Static dielectric constant: calculated and measured

wulfenite (PbMoO4) (I41/a)
- calculated, B3LYP: 49.4
- calculated, GGA-PBE: 37.7
- calculated, DFT-LDA: 22.4
- calculated, HSE: 42.5
- calculated, r²SCAN: 28.4
- calculated, BLYP: 51
- calculated, GGA-PBEsol: 25.8
- calculated, PBE0: 40.1
- expt.: 40.6 (along c, 297.5 K, dielectric measurement at 1.59 kHz)

inverse perovskite LiBaF3
- calculated, B3LYP: 17.1
- calculated, HSE: 16.1
- calculated, r²SCAN: 13
- calculated, PBE0: 15.6
- calculated, DFT-LDA: 12.04
- calculated, GGA-PBEsol: 15.04
- calculated, HSEsol: 13.7
- calculated, GGA-PBE: 19.28
- expt.: 11.71 (cubic)

Ba2V2O7 (P-1)
- calculated, HSE: 10.9
- calculated, r²SCAN: 10.2
- calculated, r2SCANh: 10
- expt.: 7 (ceramic, microwave frequency, sintered at 950 C)

Sr2CuO2Cl2 (I4/mmm)
- calculated, HSE: 10
- calculated, r2SCAN+U, with HSE06's ε∞: 9.65
- calculated, r2SCAN+D3, with HSE06's ε∞: 9.31
- calculated, PBE0: 9.93
- calculated, HSE06+D3: 9.33
- calculated, B3LYP: 10.6
- calculated, r2SCAN+D4, with HSE06's ε∞: 9.44
- calculated, r2SCAN, with HSE06's ε∞: 9.59
- expt.: 8.3 (quoted experimental value)

Rb2CO3 (P21/c)
- calculated, r²SCAN: 6.39
- expt.: 6.7 (292 K, at 0.167 MHz)
- expt.: 6.73 (292 K, at 0.2 MHz)

double perovskite Ca2MgWO6
- calculated, HSE: 20.3
- calculated, r²SCAN: 19.2
- expt.: 18.37 (polycrystal, microwave dielectric measurement)

Y2CoMnO6 (P21/c)
- calculated, HSE: 17.9
- calculated, r2SCAN+U and HSE06: 17.5
- expt.: 16 (polycrystal, infrared reflectivity)
- expt.: 13 (polycrystal, 5 K, impedance analyser)